[DFT (PBEsol)] CuCrO2 (#166): spin moment of Cr = 2.23 μB; vs expt.: ordered moment = 2.8 μB (for Cr, give or take 0.2, the largest moment of an elliptical helix, at 5 K, by neutron diffraction, on a single crystal)